Values from experiment

[experimental] BaNb4O6 (P4/mmm, 11 atoms per cell, X-ray diffraction): unit cell volume = 144 Å³
[experimental] Co2Sn (P63/mmc, Z = 2, diffraction): unit cell volume = 76 Å³